Computed values

r2SCAN+rVV10 predicts that Fr2AuBr (francium gold bromide) [R-3m] has a mean Bader basin volume V_Bader of Fr of 45.5 Å3, a mean Bader basin volume V_Bader of Au of 50.1 Å3 and a mean Bader basin volume V_Bader of Br of 47.9 Å3. r2SCAN+U predicts that MnSr2AsO6 [I4/m] has a magnitude of C_Q(Mn) of 15.7 MHz, a frequency of the uppermost Mn NQR line of 4.71 MHz, an electric field gradient (EFG) V_zz at arsenic nuclei of -9.80 ×10²¹ V/m², an EFG asymmetry parameter η at the As site of 0.00, a magnitude of C_Q(As) of 73.7 MHz and a frequency of the uppermost As NQR line of 36.8 MHz. DFT-PBEsol predicts that GaAlCu2Ni2Ru2 [P4mm] has a calculated energy band gap of 0.00 eV. DFT (r2SCAN) predicts that YPdZn intermetallic [Cmcm] has a number of 4d electrons per yttrium atom in filled states of 2.2, a band center ε_4d − E_F of occupied Y states of -2.17 eV, a number of 4d electrons per palladium atom in filled states of 9.4, a band center ε_4d − E_F of occupied Pd states of -3.49 eV, a number of 3d electrons per zinc atom in filled states of 10 and a band center ε_3d − E_F of occupied Zn states of -7.36 eV. DFT (r2SCAN) gives B2 PdCu [Pm-3m] (at 300 K) an ω at 50% κ_ph accumulation of 79 cm⁻¹ and an ω at 90% κ_ph accumulation of 179 cm⁻¹. RPA+ on HSE06's orbitals predicts that Ag diffusing interstitially in bixbyite yttria (charge state +1) (remark: this method missed its lab check) has an activation energy for 3D migration of 0.51 eV. DFT (r2SCAN) gives Fe2PdPt3 intermetallic [Fddd] (remark: metallic, and in good metals electrons carry most of the heat) a B/G of 2.88, a P-wave velocity V_P of 4.55 km/s, a transverse acoustic velocity of 2.22 km/s, a v_m of 2.49 km/s, a characteristic Debye temperature Θ of 305 K and an amorphous limit of the lattice thermal conductivity of 0.84 W/m-K. r2SCAN with HSE06 band edges gives VPt3 deposited on AlGaAs2(110) (remark: this method failed its lab check) a Schottky barrier Φ_n of 0.72 eV and a Schottky barrier Φ_p of 1.01 eV. Boltzmann equation in the hybrid HSE06, with Ti's mass set to 118.7 gives TiSn2O6 (titanium tin oxide) [P4_2/mnm] (temperature: 300, mass of: Ti, mass: 118.7) a relative coherence contribution to the lattice thermal conductivity at 300 K (BTE, HSE06, mass of one element modified) of 3.22 %, a Γ_4ph/Γ_total of heat-carrying modes (300 K, BTE, HSE06, modified mass for one element) of 4.8 %, a κ_L-weighted median phonon MFP at 300 K (HSE06 BTE, one element's atomic mass modified) of 49.2 nm, a κ_L along a at 300 K (HSE06 BTE, one element's mass changed) of 18.25 W/m-K, a HSE06 phonon thermal conductivity in the b direction at 300 K from Boltzmann transport theory with one element's mass artificially altered of 18.25 W/m-K and a lattice thermal conductivity along the c axis at 300 K (BTE, HSE06) with the atomic mass of one element altered of 22.74 W/m-K. hybrid DFT (HSE06) predicts that a neutral Na-on-Sn antisite (site 1 of 2) in NaLiSn2Br6 [R3] (30-atom cell) (remark: doubtful) has a total magnetization of the cell of 0.500 μB and a highest spin moment of any atom of 0.158 μB. DFT (r2SCAN) predicts that Sr2MgIn3 intermetallic [Cm] has an electric field gradient (EFG) V_zz at magnesium nuclei of 0.91 ×10²¹ V/m², an EFG asymmetry parameter η at the Mg site of 0.18, a magnitude of C_Q(Mg) of 4.36 MHz and a frequency of the uppermost Mg NQR line of 1.30 MHz. DFT (r2SCAN) gives tetradymite-type Bi2Te2Se [R-3m] an ion-clamped dielectric constant (r²SCAN) of 19.77. DFT (r2SCAN) predicts that Sr2MgSnO5 [Cmc21] has an E_f of -2.61 eV per atom. GAM gives TaW2S6 (tantalum tungsten sulfide) [Cm] (under uniaxial strain of -1.6% in the [010] direction) a density of states N(E) averaged over approximately E_F ± 0.2 eV of 0.317 states/eV per atom. DFT (r2SCAN) predicts that InBi2O4F [C2/m] has a shortest O nearest-neighbour distance of 2.201 Å and a longest O–X distance (X = first-shell neighbor) of 2.499 Å. PET-OMAD-S (machine-learned potential) predicts that Ta2Si6C7Ge [R3m] has a single-crystal elastic constant C44 of 56.65 GPa, an isotropic Poisson ratio (VRH) of 0.303, a polycrystalline longitudinal sound velocity of 7.026 km/s, an aggregate shear-wave velocity V_S of 3.734 km/s and a θ_D from elastic constants of 538.9 K. DFT (r2SCAN) predicts that the (110) surface plane of Ba2IrPtZn6 intermetallic [Fm-3m] (terminated by half a plane of Zn over Ba2IrPtZn2) has an outward relaxation of surface Zn atoms relative to the slab center of -0.39 Å. r2SCAN+SOC predicts that Mn3FeRh2 intermetallic [P4/mmm] has a density of states N(E) averaged over approximately E_F ± 0.2 eV of 1.016 states/eV per atom, a highest spin moment of any atom of 3.748 μB and a largest orbital moment magnitude on any atom of 0.047 μB. DFT (LDA) predicts that FeCo4Pd intermetallic [P2/m] has a density of states N(E) averaged over approximately E_F ± 0.2 eV of 1.000 states/eV per atom, a spin polarization P close to the Fermi level of -69.71 % and a highest spin moment of any atom of 2.758 μB. hybrid DFT (HSE06) gives Mg3HfZr12 intermetallic [P4/mmm] a density of states N(E) averaged over approximately E_F ± 0.4 eV of 0.857 states/eV per atom. DFT (r2SCAN) predicts that Mg2Pd5Pt4 intermetallic [P-1] has a Fermi-level density of states g(E_F) in the presence of SOC of 0.93 per eV per atom. DFT (r2SCAN) gives LaCrFeC2 (lanthanum chromium iron carbide) [I-4m2] a volume of 13.0 A^3/atom. optB86b-vdW predicts that calcium metagermanate perovskite [Pnma] has a shear modulus of a randomly oriented polycrystal of 105 GPa, a Young's modulus (isotropic average) of 262 GPa, a Poisson's ratio of a randomly oriented polycrystal of 0.253, a single-crystal elastic constant C11 of 300 GPa, a single-crystal elastic constant C12 of 111 GPa and a single-crystal elastic constant C13 of 105 GPa. Experiment gives it a shear modulus of 109.5 GPa (ultrasonic interferometry with synchrotron X-rays). hybrid DFT (HSE06) predicts that CaAgCl6 (calcium silver chloride) [R-3m] has a calculated energy band gap of 0.00 eV. DFT (r2SCAN) predicts that Rb3KMg2H8 (rubidium potassium magnesium hydride) [P-3m1] has a magnitude of C_Q(Mg) of 6.15 MHz and a frequency of the uppermost Mg NQR line of 1.85 MHz. r2SCAN+rVV10 predicts that Na2ZnGe2Se6 [I4/mcm] (at 300 K) has a lattice contribution to the thermal conductivity along a within one grain of size 100 nm of 0.59 W/m-K, a grain-interior phonon thermal conductivity parallel to b at 100 nm grain size of 0.59 W/m-K and a single-grain lattice thermal conductivity κ_l (c axis, 100 nm grain) of 1.4 W/m-K. r2SCAN+rVV10 predicts that ScAlN2(110) [Pmc2_1] on a Ru(10-11) [P6_3/mmc] substrate (remark: an idealized interface; this method failed its lab check) has a clamped-ion inverse interface capacitance of -1.6 m²/F and an EOT adder in the frozen-ion approximation of -0.5 Å. GW (G₀W₀@HSE06) gives ordered Mg0.5Zn0.5S [P-4m2] (-0.75% (001) biaxial strain) a calculated energy band gap of 4.64 eV. HSE06 with spin–orbit coupling predicts that n-type carriers in CsAuS (cesium gold sulfide) [Cmcm] has a S at carrier concentration 1e+18 cm⁻³ and T = 300 K of -443 μV/K, a S at carrier concentration 1e+19 cm⁻³ and T = 300 K of -249 μV/K, a S at carrier concentration 1e+20 cm⁻³ and T = 300 K of -86 μV/K and a S at carrier concentration 1e+21 cm⁻³ and T = 300 K of -33 μV/K. r2SCAN with HSE06 band edges predicts that a C_i center in 15R-silicon carbide has an E(2+/+) - E_VBM of 0.95 eV, an E_CBM - E(2+/+) of 1.91 eV, an E(+/0) - E_VBM of 1.66 eV, an E_CBM - E(+/0) of 1.20 eV, an E(0/−) - E_VBM of 2.74 eV and an E_CBM - E(0/−) of 0.11 eV. DFT (r2SCAN) predicts that Tl2Pt5S6 (thallium platinum sulfide) [P2_1/c] has an electron effective mass in a direction tilted 7 degrees from the a axis of 0.55 mₑ, an electron effective mass along [010] of 0.83 mₑ and an electron effective mass at 7° from c* of 2.8 mₑ. revPBE predicts that europium oxysulfate [C2/c] has an E_f of -2.14 eV per atom.